When monoclinic TiAu₆Sn in C2/m, no. 12 (+2.25% biaxial strain in the (001) plane) is calculated with DFT-r2SCAN, the V/N is 18 A^3/atom.

When tetragonal Au₄Pd₃ in I4/mmm, no. 139 is calculated with DFT-r2SCAN, the V/N is 16 A^3/atom.

When monoclinic Mg₂CoWO₆ in P2₁/c, no. 14 is calculated with r2SCAN+U, the V/N is 10 A^3/atom.

We ran DFT-r2SCAN on rhombohedral CsRb₂Mg₃H₉ in R3m, no. 160 and found that its V/N is 16 A^3/atom.

We ran r2SCAN+rVV10 on trigonal AgSn₂Se₃ in P-3m1, no. 164 and found that its V/N is 24 A^3/atom.

When hexagonal RbY₂InS₄ in P-6m2, no. 187 (-1% biaxial strain in the (11-20) plane) is calculated with DFT-r2SCAN, the V/N is 26 A^3/atom.

When tetragonal LaRh₂PdB in P4/mmm, no. 123 is calculated with DFT-r2SCAN, the V/N is 16 A^3/atom.

When CrB-type NiB is calculated with revPBE, the V/N is 8 A^3/atom. In the lab, it shows a volume of 8.02 Å³/atom (diffraction).

When tetragonal Lu₂Co₂O₇ in I4₁/a, no. 88 is calculated with r2SCAN+U, the V/N is 10 A^3/atom.

We ran DFT-PBEsol on orthorhombic Nb₂TaMo in Pmmm, no. 47 and found that its V/N is 17 A^3/atom.

When Tl2AsF5 in I4mm is calculated with DFT-r2SCAN, the V/N is 19 A^3/atom.

When tetragonal CoPd₃ in I4/mmm, no. 139 is calculated with DFT-r2SCAN, the V/N is 14 A^3/atom.

We ran DFT-PBEsol on cubic MgZr₆N₈ in Fm-3m, no. 225 and found that its V/N is 12 A^3/atom.

When Ca3YS4 in Pmmm is calculated with DFT-r2SCAN, the V/N is 22 A^3/atom.

When orthorhombic Mg₆PtCu₂ in Immm, no. 71 is calculated with DFT-r2SCAN, the V/N is 18 A^3/atom.

When BaSrZn2Sn2 in P-3m1 (-1.6% biaxial strain in the (0001) plane) is calculated with DFT-PBEsol, the V/N is 28 A^3/atom.

When tetragonal LiTa₃Rh₄Sb₄ in I-42m, no. 121 is calculated with DFT-r2SCAN, the V/N is 19 A^3/atom.

We ran DFT-HSE06 on monoclinic Sn₅GeS₂Se₂Te₂ in Cm, no. 8 and found that its V/N is 28 A^3/atom.

When rhombohedral Y₂SnN in R-3m, no. 166 is calculated with DFT (LDA), the V/N is 20 A^3/atom.

We ran rVV10 on C5H12O4 in I-4 (at 8 GPa) and found that its V/N is 6 A^3/atom. Experimentally, C5H12O4 (I-4) at ambient pressure has a volume of 7.49 Å³/atom (15 K, diffraction).

When Ta2Nb2CN in P3m1 (+2% biaxial strain in the (11-20) plane) is calculated with DFT-r2SCAN, the V/N is 14 A^3/atom.

When CuAlCl4 in I-4 is calculated with DFT-HSE06, the V/N is 28 A^3/atom. When CuAlCl4 (Pna21) is measured, the volume is 25.06 Å³/atom (293 K, diffraction).

We ran DFT-r2SCAN on monoclinic Cu₂HgSiSeS₂Te in Cm, no. 8 and found that its V/N is 22 A^3/atom.

When tetragonal RbAlF₄ in P4/mmm, no. 123 is calculated with DFT-HSE06, the V/N is 14 A^3/atom. When RbAlF4 (P4/mmm) is measured, the volume is 14.07 Å³/atom (diffraction).